compound & method & volume of the unit cell \\
\hline
FeGe2 (CuAl2 type, I4/mcm, 12 atoms per cell) & experiment & 172.7 Å³, or 14.39 Å³ per atom \\
C3H7O5N (P-1, 32 atoms per cell, 93 K, diffraction) & experiment & 271.9 Å³, or 8.50 Å³ per atom \\
Tl2Ba2CuO6 (I4/mmm, Z = 2, single crystal, single-crystal X-ray diffraction) & experiment & 348.1 Å³, or 15.82 Å³ per atom \\
ZrB2 (hexagonal, P6/mmm, 3 atoms per cell) & experiment & 31.04 Å³, or 10.35 Å³ per atom \\